Simulation summary

CrCu2GeSe4 (I-42m) (+1.5% biaxial strain in the (001) plane) was studied in CHGNet 0.3.0 (machine-learned potential), where its energy relative to the unstrained cell equals 1.091 meV/atom and its mean in-plane stress, positive in tension equals 0.501 GPa. Within PBEsol, Y3LaSb2Se2 (Pm) (-1% biaxial strain in the (100) plane) is found to have a density of states within about 0.2 eV of the Fermi level of 0.410 states/eV per atom, an energy relative to the unstrained cell of 1.595 meV/atom and a mean in-plane stress, positive in tension of -0.959 GPa. Within HSE06 with spin–orbit coupling, holes in GeSi3 (P-4m2) is found to have a highest power factor over relaxation time (300 K) of 12 ×10¹⁰ W/(m K² s), a highest power factor over relaxation time (600 K) of 38 ×10¹⁰ W/(m K² s) and a highest power factor over relaxation time (900 K) of 69 ×10¹⁰ W/(m K² s). Measurements on U2N2Te (I4/mmm) find a volume of 19.80 Å³/atom (diffraction). U2N2Te (P-3m1) was studied in AM05, where its volume equals 18.2 Å³/atom. Within r²SCAN+rVV10, a Sb(01-15)/SrS(100) stack is found to have a shortest distance across of 3.37 Å and an interface dipole of 0.313 eV. A scandium–hafnium defect pair (Sc_{Zr}–Hf_{Zr}) in monoclinic zirconia (P21/c) was studied in r²SCAN, where its lowest energy found relative to the nearest pair (charge -1, 4.56 Å apart) equals 0.01 eV. Within HSE06, CaSiCl (R-3m) is found to have a calculated band gap of 0.49 eV. Within r²SCAN+U, the potassium nickel oxide K2NiO3 (Cmcm) is found to have a calculated least direct gap of 0.53 eV. ordered GeSe0.25S0.75 (P-1) (at 300 K) was studied in r²SCAN+rVV10, where its median speed (heat carriers along the worst direction) equals 1.3 km/s and its median lifetime (heat carriers along the worst direction) equals 32 ps. Within r²SCAN+rVV10, a Ti(10-10)/MoC(10-10) stack is found to have a work of separation of 6.09 J/m², a shortest distance across of 1.98 Å and a contact potential of -1.38 eV. Within HSE06, O on N's site next to interstitial H in Si2N2O (Cmc21) (remark: O_N–H_i(+2) is lower with its parts further apart) is found to have a binding energy (positive if they attract) (O_N(+1) + H_i(+1) → O_N–H_i(+2)) of -1.05 eV. Hf3Fe2Ag (P4/mmm) was studied in r²SCAN, where its Neel temperature equals 522 K, its mean field temperature equals 670 K and its Curie Weiss temperature equals 594 K.